Computed values

compound; space group; system; theory; remark; formation energy [eV/atom]; observed
Sr3Sc2O7; I4/mmm, no. 139; -; LDA; -; -3.37; -
Y5Ge3; P6_3/mcm, no. 193; -; r2SCAN; -; -0.93; formation enthalpy -718.4 kJ/mol (298.15 K)
epsilon carbide (Fe3C); -; -; r2SCAN; doubtful; 0.13; Fe3C (Pnma): formation enthalpy 25.2 kJ/mol, or 0.0653 eV/atom (298 K)
Ta0.5Y0.5B2; P6/mmm, no. 191; configurationally random alloy; r2SCAN; -; -0.71; -
Hg2Sc4N3; P-3m1; -; r2SCAN; -; -1.56; -
KBiGe2Cl8; P-1, no. 2; -; r2SCAN+rVV10; -; -1.24; -
RbAlS2; C2/c; -; LDA; -; -1.40; -
WAgCoCu; F-43m, no. 216; -; r2SCAN; doubtful; 0.65; -
Ruddlesden–Popper Na2Gd2Ti3O10; -; -; r2SCAN; -; -3.21; -
PuPt5; R3m, no. 160; -; rVV10; doubtful: it includes the strain energy of another functional's geometry; -0.47; PuPt5 (phase not stated): formation enthalpy -265 kJ/mol (298 K, Knudsen effusion mass spectrometry)
NbRhCu4; F-43m, no. 216; -; RPA@r2SCAN; -; -0.12; -
BaB2S4; Cc, no. 9; -; r2SCAN+rVV10; -; -1.17; -
V8N; P4_2/mnm, no. 136; -; LDA; doubtful: it includes the strain energy of another functional's geometry; -0.42; -
NaCa5O6; C2/m, no. 12; -; r2SCAN; -; -2.81; -
C14H14N2O4S; P-1; -; r2SCAN+rVV10; -; -0.16; -
Sc5Ag4Sn; P4/mmm; -; r2SCAN+SOC; -; -0.35; -